Computed values

Rb4YAc3O8 (space group R-3m) by r2SCAN → hole mass (in the ab plane) 1.2 m_e, hole mass (along c) 2.9 m_e
Cs2CdGeCl6 (space group Fm-3m) by PBEsol → elastic constant C44 12.17 GPa, Poisson's ratio (Hill average) 0.299, longitudinal speed of sound in a polycrystal 3.732 km/s, transverse speed of sound in a polycrystal 1.998 km/s, elastic Debye temperature 217.6 K
Y2PdCu (space group P4/mmm) by r2SCAN → field gradient Vzz (Cu) 0.94 ×10²¹ V/m², field gradient's asymmetry (Cu) 0.00, quadrupole coupling size (Cu) 5.00 MHz, highest NQR line (Cu) 2.50 MHz
FeNi2PtN (space group P4/mmm) by r2SCAN + spin-orbit coupling → orbital moments (spins along [110], Pt) 0.113 μB, orbital moments (spins along [110], N) 0.003 μB
GdSnN (space group P4/nmm) by PBEsol+SOC → density of states within about 0.2 eV of the Fermi level 0.477 states/eV per atom, largest spin moment on one atom 6.657 μB, largest orbital moment on one atom, in size 0.012 μB
interface between Cu3Au(111) and tetragonal zirconia-type HfO2(101) by r2SCAN+rVV10 (remark: this method failed a lab check: a work of adhesion's change between two substrates) → work of separation 0.800 J/m², work of adhesion (at most twice the metal's surface energy) 0.804 J/m², contact angle 120 degrees
Sc2Cu2Bi (space group P4/mbm) by r2SCAN → unscreened plasma energy of free electrons 3.10 eV, least unscreened plasma energy over polarisations 2.46 eV, lowest plasmon 14.30 eV, sunlight absorbed by an opaque piece 43 %, daylight through a 10 nm film 19 %, width of hyperbolic range 0.00 eV
BaMgTe2O7 (space group Ama2) by HSE06 → electronic permittivity 3.60, refractive index 1.90, birefringence 0.179, reflectance below the gap 0.096, electronic polarisability 17.3 Å³ per formula unit
ScMg2Al (space group Pmmm) by r2SCAN → width of hyperbolic range 0.00 eV, mean interband ε2 from 800 to 2500 nm 28
NaAlSiO4 (space group P213) by r2SCAN (remark: has imaginary modes) → electronic permittivity 2.22, ionic permittivity 4.05, refractive index 1.49, birefringence 0.000, reflectance below the gap 0.039, electronic polarisability 6.82 Å³ per formula unit [lab value: NaAlSiO4 (nepheline, P63): refractive index 1.542 (at 589 nm), size of the birefringence 0.005 (single crystal, at 589 nm)]
CuTiO3 (space group P-1) by r2SCAN+U → largest atomic moment 0.71 μB, magnetisation 0.00 T, lead of parallel spins over the best other order -5 meV per magnetic atom
C14H15N5S2 (space group P-1) by r2SCAN+rVV10 → energy above hull 237 meV/atom, cohesive energy 4.79 eV/atom, density 1.46 g/cm³
Sn2Ge2STe3 (space group R3m) by PBEsol → lowest optical phonon at the zone centre (negative if imaginary) 42.98 cm⁻¹, mean lattice thermal conductivity at 300 K 1.048 W/(m K), lattice thermal conductivity across the c axis at 300 K 1.131 W/(m K), lattice thermal conductivity along the c axis at 300 K 0.881 W/(m K), mean lattice thermal conductivity at 300 K with a single isotope of each element 1.052 W/(m K)
Nb14MoAl (space group P4/mmm) by r2SCAN → interband ε2 (3 eV) 18, interband ε2 (5 eV) 17
Sr2CaPd3Sb4 (space group P-4m2) by r2SCAN+rVV10 → reflectance (450 nm) 35 %, reflectance (550 nm) 30 %, reflectance (633 nm) 36 %, reflectance (650 nm) 37 %
SrY3Rh8 (space group R3m) by r2SCAN → interband ε2 (0.5 eV) 56, interband ε2 (0.75 eV) 64, interband ε2 (1 eV) 55, interband ε2 (1.25 eV) 54, interband ε2 (1.5 eV) 50, interband ε2 (2 eV) 18
Ruddlesden–Popper Sr3Ti2O7 (space group I4/mmm), interstitial O, in the growth that favours it most by r2SCAN with HSE06 band edges → formation energy with Fermi level in mid gap 1.83 eV
TaNb2N3 (space group R32) by LDA → volume 10.4 Å³ per atom
SbOF3 (space group P-1), point defect H_{i} by r2SCAN+rVV10 with HSE06 band edges → transition level above valence band (+1/-1) 3.71 eV, transition level below conduction band (+1/-1) 1.18 eV
Th4Fe3H22 (space group P-43m) by r2SCAN → bulk modulus 86 GPa
RuFe2AlC (space group P4/mmm) by PBEsol+DMFT → largest lasting moment of a d shell in the paramagnet 0.881 μB, largest instantaneous moment of a d shell 1.905 μB, mass enhancement of the quasiparticles 2.170
LuMn2O5 (space group Pbam) by r2SCAN → volume 10.6 Å³ per atom [lab value: volume 10.65 Å³/atom (diffraction)]
CdHg4Zn3S8 (space group R3m) by PBEsol → elastic constant C33 118.0 GPa, elastic constant C44 18.08 GPa, Poisson's ratio (Hill average) 0.359, longitudinal speed of sound in a polycrystal 3.847 km/s, transverse speed of sound in a polycrystal 1.806 km/s, elastic Debye temperature 213.3 K
BaS3 (space group P21212), at 300 K by r2SCAN+rVV10 → frequency below which heat is carried (50%) 35 cm-1, frequency below which heat is carried (90%) 106 cm-1